MnO3Se in P21/c | r²SCAN+U | electron mass (at 3° from a): 3.2 m_e | electron mass (along b): 4.0 m_e | electron mass (at 3° from the normal to the ab plane): 4.5 m_e
α-cristobalite GeO2, -1.6% uniaxial strain parallel to [110] | MACE-MPA-0 (machine-learned potential) | volume: 16.0 Å³/atom; vs observed: unstrained GeO2 (P42/mnm): volume 9.21 Å³/atom (diffraction)